Calculated properties

When a substitutional In impurity at the Cd site in cubic HgCd3Se4 in P-43m is calculated with r2SCAN+rVV10 with HSE06 band edges, the (1+/0) thermodynamic transition level above the valence band edge is 1.06 eV and the (1+/0) thermodynamic transition level below the conduction band edge is 0.01 eV.

When Sr2CoWO6 in P21/c is calculated with r2SCAN+U, the Néel temperature is 21 K, the mean-field transition temperature TMF is 33 K, the Weiss temperature θW is -32 K, the width of the magnon spectrum is 5.8 meV and the largest spin-wave velocity is 4.0 km/s. In experiments on Sr(Co0.5W0.5)O3 (alloy, perovskite, I4/m), the Néel temperature is 22 K.

When tetragonal ZrAlZn in I4mm is calculated with HSE06, the frequency of the lowest Γ-point optical mode (negative values denote imaginary frequencies) is 146.3 cm^-1.

We ran r2SCAN on Heusler ScPd2Sn in Fm-3m and found that its DOS at the Fermi level is 0.42 per eV per atom.

When orthorhombic KAc2UO6 in Pnnm is calculated with r2SCAN+U, the onset of opposite-spin states below the top of the valence band is 1.30 eV and the opposite-spin CBM relative to the overall CBM is 0.03 eV.

We ran vdW-DF2 on tetragonal Lu2RuAgC in P4/mmm and found that its frequency of the lowest Γ-point optical mode (negative values denote imaginary frequencies) is 55.72 cm^-1.

When hexagonal La5InAl5 in P-6m2 is calculated with r2SCAN, the La-5d N(EF) per eV per La atom is 0.93, the La-4f N(EF) per eV per La atom is 0.093, the In-5s N(EF) per eV per In atom is 0.035, the In-5p N(EF) per eV per In atom is 0.32 and the Al-3p N(EF) per eV per Al atom is 0.28.

We ran r2SCAN on Ba4Ag in Pm-3m and found that its Re(ε) at 633 nm is -6.7 and its ε″(633 nm) is 5.3.

We ran r2SCAN+rVV10 on monoclinic Mg3HgCd2Sb12 in C2 and found that its V/N is 31 Å³/atom.

We ran r2SCAN on rhombohedral KNa2Ag3P2 in R-3m and found that its Na NQCC (absolute value) is 0.488 MHz, its highest Na NQR frequency is 0.244 MHz, its electric field gradient Vzz at Ag is -19.5 ×10²¹ V/m², its EFG asymmetry parameter η at the Ag site is 0.07, its electric field gradient Vzz at P is 0.42 ×10²¹ V/m² and its EFG asymmetry parameter η at the P site is 0.00.

When rock-salt LaP in Fm-3m is calculated with r2SCAN, at 300 K with vibrations, the r2SCAN volume at 300 K including vibrational effects is 28.25 Å³/atom. Experiment gives it a volume of 27.18 Å³/atom (diffraction).

We ran r2SCAN+rVV10 on glassy Si0.24Te0.26Se0.5 (remark: a learned potential made the glass; this method failed its lab check; its conductivities tend to be low) and found that its κAF at 600 K is 0.129 W m⁻¹ K⁻¹.

When cubic SnCuGe in F-43m is calculated with HSE06, the theoretical band gap is 0.0 eV.

When tetragonal Rb5PdPoO2 in P4/mmm is calculated with r2SCAN+rVV10, the electron effective mass in the ab plane is 27 m_e.

When hexagonal MgCN2 in P63/mmc is calculated with r2SCAN, the electron effective mass in the ab plane is 1.2 m_e and the effective mass of electrons along the crystallographic c axis is 0.42 m_e.

When the (111) surface of AgCuTa2O6 in C2/m is calculated with r2SCAN, the surface ionisation energy is 7.5 eV.

When orthorhombic Ag2PdO2 in Immm is calculated with r2SCAN, the average electron effective mass is 0.57 m_e.

When rhombohedral As2Te2S in R-3m is calculated with r2SCAN+rVV10, the stiffness matrix element C11 is 112 GPa, the stiffness matrix element C12 is 23.2 GPa, the stiffness matrix element C13 is 17.4 GPa, the stiffness matrix element C33 is 39.0 GPa, the stiffness matrix element C44 is 13.5 GPa and the stiffness matrix element C14 is -6.9 GPa.

We ran r2SCAN+rVV10 on orthorhombic SrLaAuSe3 in Pnma and found that its V/N is 27 Å³/atom.

We ran r2SCAN on a substitutional S impurity at the P site in rock-salt InP in Fm-3m (1 out of 16) and found that its cell parameter a is 5.495 Å, its average distance from the impurity site to the 6 nearest atoms is 2.785 Å and its relative variation of the volume per atom is 0.129 %.

When hexagonal YZrSnC in P63mc is calculated with PBEsol, the compression modulus is 110 GPa.

When monoclinic AuP2O6 in C2/c is calculated with r2SCAN, the energy above the convex hull is 40 meV atom⁻¹, the E_coh per atom is 4.72 eV atom⁻¹, the crystal density is 4.55 g cm⁻³ and the formation energy with SOC is -1.697 eV atom⁻¹.

When tetragonal Ag3PSe4 in I-42m is calculated with r2SCAN+rVV10, the electron effective mass in the ab plane is 0.12 m_e and the effective mass of electrons along the crystallographic c axis is 0.14 m_e.

When monoclinic CeAsO3 in P21/m is calculated with r2SCAN+U, the Ce local moment is 0.96 Bohr magnetons.

We ran r2SCAN on hexagonal Zr5Pb3Sn in P63/mcm and found that its theoretical band gap is 0.0 eV.

We ran r2SCAN with HSE06 band edges on a N antisite on the O site in orthorhombic Ti3O3N2 in Cmcm (Wyckoff 4c, x = 0, y = 0.75, z = 0.25, at equilibrium with the competing phases the host would decompose into) and found that its formation energy (charge +2, Fermi level at VBM) is 1.51 eV and its formation energy (charge -1, Fermi level at VBM) is 1.95 eV.

When monoclinic Ga2Si2S5O in Cm is calculated with r2SCAN+D3(BJ)-ATM, the V/N is 18 Å³/atom.

When cubic ZnMnCr4S8 in F-43m (at a temperature of 300 K) is calculated with r2SCAN, the median phonon MFP for thermal transport is 180 nm, the median vg of heat-carrying phonons is 3.2 km/s and the median lifetime of the phonons responsible for heat conduction is 38 ps.

When hole transport in orthorhombic GaSbS3 in Pnma is calculated with HSE06+SOC, the (PF/τ)_max (300 K) is 23 ×10¹⁰ W/(m K² s), the (PF/τ)_max (600 K) is 34 ×10¹⁰ W/(m K² s) and the (PF/τ)_max (900 K) is 40 ×10¹⁰ W/(m K² s).

When monoclinic ZnSb2F8 in C2/m is calculated with r2SCAN+rVV10, the m*_DOS,h is 6.3 m_e, the VB effective density of states at 300 K is 4e+20 cm^-3 and the splitting of the top two valence bands is 0.23 eV.

When a S vacancy defect in trigonal CaCu2S2 in P-3m1 is calculated with r2SCAN with HSE06 band edges, the (2+/0) thermodynamic transition level above the valence band edge is 0.52 eV, the (2+/0) thermodynamic transition level below the conduction band edge is 1.90 eV, the (0/1-) thermodynamic transition level above the valence band edge is 2.12 eV, the (0/1-) thermodynamic transition level below the conduction band edge is 0.29 eV, the (1-/2-) thermodynamic transition level above the valence band edge is 2.36 eV and the (1-/2-) thermodynamic transition level below the conduction band edge is 0.06 eV.

We ran r2SCAN on elpasolite Rb2KBiF6 and found that its energy above the convex hull is 50 meV atom⁻¹, its E_coh per atom is 3.79 eV atom⁻¹, its crystal density is 4.15 g cm⁻³ and its formation energy with SOC is -2.739 eV atom⁻¹.